First-principles data

TaV<sub>2</sub>B<sub>6</sub> (R-3m) | PBEsol | volume: 8 Å³ per atom
FeTiO3(OH) (Pc) | r²SCAN+U | volume: 9 Å³ per atom
Ag<sub>2</sub>O (R-3m) | PBE | volume: 15 Å³ per atom; vs experiment: Ag2O (Pn-3m): volume 17.98 Å³/atom (diffraction)
BN (P-6m2), (0001) in-plane biaxial strain of -3% | optB88-vdW | volume: 8 Å³ per atom; vs experiment: unstrained BN (F-43m): volume 5.91 Å³/atom (diffraction)
NaCl-type BaS, (111) in-plane biaxial strain of -0.75% | PBE | volume: 34 Å³ per atom; vs experiment: unstrained BaS (Fm-3m): volume 32.58 Å³/atom (diffraction)
TiWZn<sub>6</sub> (P4/mmm), (001) in-plane biaxial strain of +1% | LDA | volume: 14 Å³ per atom
zinc-blende AlAs (F-43m), -1% uniaxial strain along [111] | PET-OMat-S (machine-learned potential) | volume: 23 Å³ per atom; vs experiment: unstrained AlAs (F-43m): volume 22.67 Å³/atom (diffraction)
LiCuAuSn (P-3m1) | r²SCAN | volume: 17 Å³ per atom